First-principles data

At the r2SCAN level, Os2TlKO8 (space group C2/m) shows a 5d orbital population per Os atom (occupied states) of 4.8, a normalized first moment of the occupied Os 5d projected density of states about the VBM of -7.32 eV, a 2p orbital population per O atom (occupied states) of 4.7 and a normalized first moment of the occupied O 2p projected density of states about the VBM of -4.84 eV.
According to r2SCAN, BaPF6Cl (space group R3m) has a Ba-site Vzz of -2.09 ×10²¹ V/m², a barium electric field gradient (EFG) asymmetry parameter of 0.00, a Ba quadrupolar coupling magnitude of 11.9 MHz, a maximum barium nuclear quadrupole resonance (NQR) frequency of 5.95 MHz, a P-site Vzz of -0.20 ×10²¹ V/m² and a phosphorus electric field gradient (EFG) asymmetry parameter of 0.00.
According to PBE0, a complex of an O vacancy and an O vacancy (V_O–V_O) in alpha-aluminum oxide (space group R-3c) has an E_bind for V_O[+2] + V_O[+2] ⇌ (V_O-V_O)[+4] (positive = bound) of -0.68 eV, an E_bind for V_O[+1] + V_O[+1] ⇌ (V_O-V_O)[+2] (positive = bound) of 0.32 eV, an E_bind for V_O[0] + V_O[+1] ⇌ (V_O-V_O)[+1] (positive = bound) of 0.62 eV, an E_bind for V_O[0] + V_O[0] ⇌ (V_O-V_O)[0] (positive = bound) of 0.36 eV, an E_bind for V_O[-1] + V_O[0] ⇌ (V_O-V_O)[-1] (positive = bound) of 1.17 eV and an E_bind for V_O[-2] + V_O[0] ⇌ (V_O-V_O)[-2] (positive = bound) of 1.53 eV.
According to G0W0@r2SCAN (with r2SCAN's spin-orbit coupling added), ordered AgInSe0.5S1.5 (space group C2) has a calculated G₀W₀+SOC gap difference Eg(direct) − Eg(fundamental) of 0.00 eV.
At the r2SCAN level, Ru2Sr2Si2B (space group C2/m) shows a formation energy of -0.59 eV/atom.
According to MS-B86bl, ordered HgGaS1.5Se0.5 (space group Cm) (using the In2Ga2S3Se cell parameters) has an electronic density of states near the Fermi level (within about 0.2 eV) of 0.416 states/eV per atom.
According to r2SCAN, CuRhHfSc (space group F-43m) has a formation energy of -0.58 eV/atom.
At the PBEsol level, AlGa2PSb2 (space group P3m1) (-2% (10-10) biaxial strain) shows an electronic density of states near the Fermi level (within about 0.2 eV) of 0.042 states/eV per atom, a strain energy of 7.882 meV per atom and an average in-plane normal stress (+ tensile, − compressive) of -2.517 GPa.
According to PBEsol, Cu5ScSb (space group P4/mmm) has a mean atomic volume of 15.4 A^3/atom.
According to r2SCAN+U+rVV10, VRb2Br4 (space group I4/mmm) has a me* (DOS) of 3.6 m_e, an effective DOS Nc (T = 300 K) of 1.7e+20 cm^-3, an energy difference from the first conduction band to the next with the same spin of 0.20 eV, an effective hole mass of 7.4 m_e, a hole density-of-states effective mass of 8.5 m_e and a valence-band effective DOS at 300 K of 6.2e+20 cm^-3.
According to r2SCAN+rVV10, SnCaCs2Cl6 (space group Fm-3m) has a me* (DOS) of 1.9 m_e, an effective DOS Nc (T = 300 K) of 6.4e+19 cm^-3, a splitting between the lowest and second-lowest conduction bands of 0.30 eV, an effective hole mass of 1.4 m_e, a hole density-of-states effective mass of 3.4 m_e and a valence-band effective DOS at 300 K of 1.6e+20 cm^-3.
According to r2SCAN, Mo4VTi3 (space group Immm) has a formation energy of -0.07 eV/atom.
At the r2SCAN+rVV10 level, ZnGdKTe3 (space group Cmcm) shows a valence-band separation Ev1 − Ev2 within the VBM spin channel of 0.02 eV.
At the r2SCAN level, Ni3Sn-type Co3Cr shows a formation energy of 0.14 eV/atom.
According to r2SCAN+rVV10, Bi2Ca2Sr2S (space group I4/mmm) (remark: has imaginary modes) has a minimum phonon frequency (negative if imaginary) of -29 cm⁻¹, a high-frequency edge of the phonon DOS of 415 cm⁻¹ and a highest zone-centre LO frequency of 415 cm⁻¹.
At the r2SCAN level, AuPd5Ti6 (space group Immm) shows an electronic DOS at the Fermi energy of 0.78 per eV per atom.
At the r2SCAN+rVV10 with HSE06 band edges level, I-4 Ni3P(110) on F-43m GaSb(110) (remark: this method failed a lab check: a barrier's change between two metals on one substrate) shows a φBn of 0.54 eV and a φBp of 0.07 eV.
According to r2SCAN+rVV10, NpTl3Br7 (space group Cm) has a saturation magnetic polarisation Js of 0.094 T.
At the r2SCAN+SOC level, hole carriers in AgK2Sb (space group Cmcm) (remark: The undoped crystal's own electrons and holes change the coefficient by 10 μV/K or more up to 10¹⁸ per cm³ at 900 K, and the second set's often at heavier doping and lower temperature too. Those values hang on the gap, and on giving electrons and holes the same relaxation time. r2SCAN usually makes a gap too narrow. HSE06 gives these bands a gap of 1.67 eV) shows a thermopower S with 1e+18 carriers/cm³ at 300 K of 608 uV/K, a thermopower S with 1e+19 carriers/cm³ at 300 K of 412 uV/K, a thermopower S with 1e+20 carriers/cm³ at 300 K of 236 uV/K and a thermopower S with 1e+21 carriers/cm³ at 300 K of 126 uV/K.
At the rev-vdW-DF2 level, Pb5SnTe6 (space group C2/m) (remark: without LO-TO splitting) shows a highest phonon wavenumber at q = 0 (without LO–TO splitting) of 101 cm⁻¹.
According to r2SCAN, Ga2Ba3 (space group P6_3/m) has a magnetic moment per atom of 0.00 μ_B/atom.
According to r2SCAN, CuYS2 (space group P2_1/c) has a mean atomic volume of 18.6 A^3/atom. When CuYS2 (Pnma) is measured, the volume is 21.06 Å³/atom (diffraction).
According to r2SCAN+U, Mn2Ra3O8 (space group R-3m) has a Mn-site Vzz of 0.65 ×10²¹ V/m², a manganese electric field gradient (EFG) asymmetry parameter of 0.00, a Mn quadrupolar coupling magnitude of 5.21 MHz and a maximum manganese nuclear quadrupole resonance (NQR) frequency of 1.56 MHz.
According to r2SCAN+rVV10, amorphous Al56Si30La14 oxide (remark: a learned potential made the glass; this method failed its lab check; its conductivities tend to be low) has an AF thermal conductivity at 100 K of 0.423 W/mK, an AF thermal conductivity at 150 K of 0.628 W/mK, an AF thermal conductivity at 200 K of 0.781 W/mK, an AF thermal conductivity at 250 K of 0.892 W/mK, an AF thermal conductivity at 400 K of 1.08 W/mK and an AF thermal conductivity at 500 K of 1.14 W/mK.